Calculated properties

r2SCAN shifted to the HSE06 gap predicts that CuLa₄LiO₈ (space group Cmmm, no. 65) has a RI at 589 nm (along a) of 2.26, an index of refraction for b-polarized light (589 nm) of 2.13 and a refractive index for 589 nm light polarised parallel to the c-axis of 2.27.

rev-vdW-DF2 predicts that Ge₂BiNbO₆ (space group R3, no. 146) has an effective mass of electrons of 3.11 m_0.

r2SCAN+rVV10 gives the Mg (101̄0)–1L-MoSi₂N₄ interface an unrelaxed W_sep of 0.243 J/m^2, an interlayer spacing at the contact of 3.392 Å, a work function Φ of the contact of 3.679 eV and a vacuum-level shift ΔE_vac upon sheet adsorption of -0.131 eV.

DD-RSH-CAM predicts that interstitial Ge in Er2Ge2O7 (space group P41212) (remark: further charges may be stable; 4f levels left out) has a transition level (4+/2+) above Ev of 3.79 eV, a transition level (4+/2+) below Ec of 3.77 eV, a transition level (2+/0) above Ev of 5.44 eV and a transition level (2+/0) below Ec of 2.11 eV.

r2SCAN+rVV10 gives C₁₂H₆Li₂O₄ (dilithium naphthalenedicarboxylate) (space group P2₁/c, no. 14) a Pugh ratio (K/G) of 2.28, a longitudinal sound velocity of 5.68 km s⁻¹, a shear wave velocity of 2.98 km s⁻¹, an average speed of sound of 3.34 km s⁻¹, a θ_Debye of 472 K and a κph,min of 1.5 W/(m K).

r²SCAN gives NiSbO₄ (space group Cmmm, no. 65) a width of the transparency window above the lowest plasmon of 0.20 eV, a spectral width of the hyperbolic region of 0.70 eV, a C* of 3, a lightness index L* of 49, a CIE a* of 1 and a colour coordinate b* of 3.

PBEsol predicts that ordered CdW₀.₅Mo₀.₅N₂ (space group P6̄m2, no. 187) has an atomic volume of 11.3 Å3/atom.

PBEsol gives BiAgBaSe₃ (space group P2₁/m, no. 11) an effective mass of electrons of 0.27 m_0.

r²SCAN gives BeHgS₂ (space group Pmn2₁, no. 31) a Hg 5d PDOS per atom integrated over occupied states of 9.9, a mercury 5d band centre (filled states only, valence band top at zero) of -6.68 eV, a S 3p PDOS per atom integrated over occupied states of 4.8 and a sulfur 3p band centre (filled states only, valence band top at zero) of -3.07 eV.

r²SCAN predicts that NbGd₃O₇ (space group Cmcm, no. 63) has an O 2p PDOS per atom integrated over occupied states of 4.9 and an oxygen 2p band centre (filled states only, valence band top at zero) of -2.18 eV.

r²SCAN predicts that MnTa₄Si₃ (space group I4/mcm, no. 140) has a Mn–Mn nearest-neighbor distance of 2.47 Å, a Si–Si nearest-neighbor distance of 2.47 Å, a closest Mn–Si contact distance of 2.50 Å and a closest Ta–Si contact distance of 2.61 Å.

r²SCAN gives Pd₄Hf₂ScSi₄ (space group Immm, no. 71) a formation energy per atom of -0.90 eV atom⁻¹.

r2SCAN+rVV10 shifted to the HSE06 gap predicts that C₁₀H₁₃BrO₂ (space group P2₁, no. 4) has a n(0) of 1.70, a high-frequency relative permittivity of 2.89, a 589 nm refractive index of 1.73, a double refraction at long wavelengths of 0.217, a double refraction for 589 nm light of 0.247 and a constringence of 33.

r2SCAN+rVV10 gives Bi₂Ba₃O (space group Cmcm, no. 63) an O 2p PDOS per atom integrated over occupied states of 5.2 and a band center ε_2p − EF of occupied O states of -2.97 eV.

r²SCAN gives Zn₂Rh (space group I4₁/amd, no. 141) an absorptive part of the interband relative permittivity at 0.5 eV of 72, an absorptive part of the interband relative permittivity at 0.75 eV of 35, an absorptive part of the interband relative permittivity at 1 eV of 22, an absorptive part of the interband relative permittivity at 1.25 eV of 18, an absorptive part of the interband relative permittivity at 1.5 eV of 21 and an absorptive part of the interband relative permittivity at 2 eV of 13.

r2SCAN+rVV10 predicts that LaBi (100) grown on Y₂GeO₅ (101̄) has a shortest interatomic distance across the interface of 2.39 Å and an interface dipole Δ of 0.44 eV.

M05-2X predicts that RhSnTe (space group P21/c) (at 1.5 GPa) has a calculated band gap Eg of 2.73 eV.

r²SCAN predicts that Nb3NiN (space group Cmcm) has a magnetic moment of 0.07 μB per atom.

PBEsol predicts that CuIrTi (space group Cmcm, no. 63) has a density of states within about 0.2 eV of the Fermi energy of 0.401 states/eV per atom.

r²SCAN predicts that PtNiCo₂N (space group P4/mmm, no. 123) has a Vzz at the Co nucleus of -5.39 ×10²¹ V/m², a (Vxx − Vyy)/Vzz at the Co site of 0.10, a modulus of the cobalt nuclear quadrupole coupling e²Qq/h of 54.8 MHz, a maximum cobalt nuclear quadrupole resonance (NQR) frequency of 11.7 MHz, a Vzz at the Ni nucleus of 0.89 ×10²¹ V/m² and a (Vxx − Vyy)/Vzz at the Ni site of 0.00.

r2SCAN+U gives CoZnLa₂O₆ (space group R3̄, no. 148) (remark: without LO-TO splitting) a highest optical phonon frequency at Γ of 654 cm-1.

r²SCAN predicts that ScGe (space group Cmcm) has a Sc 3d PDOS per atom integrated over occupied states of 1.9, a band center ε_3d − EF of occupied Sc states of -1.85 eV, a Ge 4s PDOS per atom integrated over occupied states of 1.4, a band center ε_4s − EF of occupied Ge states of -9.00 eV, a Ge 4p PDOS per atom integrated over occupied states of 3.1 and a band center ε_4p − EF of occupied Ge states of -3.06 eV.

HSE06 predicts that C on As's site in PtAs2 (space group Pa-3) has an acceptor level (0/-) above Ev of 0.00 eV and an acceptor level (0/-) below Ec of 0.61 eV.

r²SCAN predicts that Ni₅Si (space group C2/m, no. 12) has a magnetisation μ0M of 0.32 T and a spin polarization at the Fermi level of -52 %.

r2SCAN + SOC predicts that CrBa₅N₅ (space group C2/m, no. 12) has a valence-band spin splitting of 0.00 meV, a valence-band spin-splitting constant of 0.00 eV Å, a spin splitting ΔCB of 0.00 meV and a spin-splitting parameter α of the conduction band of 0.00 eV Å.

r²SCAN predicts that HgAgRb₂ (space group P2₁/m, no. 11) has a ρλ product along the least favorable axis of 70.5 ×10⁻¹⁶ Ω m².

r²SCAN predicts that Sn₂CuBa (space group Cmcm, no. 63) has a shear modulus μ of 29.7 GPa, a modulus of elasticity of 74.5 GPa, a Poisson's ratio of 0.25, a calculated density of 6.64 g/cm³, a hydrostatic bulk modulus of 49.5 GPa and an elastic anisotropy index Aᵁ of 0.50.

r2SCAN with HSE06 band edges gives a vacant O site (Va_O) in β-gallium oxide (space group C2/m, no. 12) (4i site at (0.16, 0, 0.61)) (remark: further charges may be stable) a free-to-bound emission linewidth at 300 K (hole capture in charge state 0) of 0.65 eV.

r²SCAN gives pyrochlore Ir₂La₂O₇ a magnetic moment of 0.00 μB per atom.

r²SCAN gives the (0001) surface plane of ZnB₉N (space group R3̄m, no. 166) (Zn-terminated, with 3 B beneath) a perpendicular relaxation of the outermost zinc atoms away from the slab's central plane of -0.14 Å.

r²SCAN predicts that PdLa₂Si₂ (space group C2/m, no. 12) has a CIELAB lightness L* of 74, an a* of 1, a colour coordinate b* of 3 and a colour coordinate C* (CIELAB) of 3.

PBEsol predicts that Ga2Al3N5 (space group I4/mmm) (at 6 GPa) has a calculated minimum vertical band gap of 2.992 eV. Measurements on Ga2Al3N5 (alloy, P63mc) find a band gap of 5.0 eV (film, 10 K, band-edge photoluminescence peak).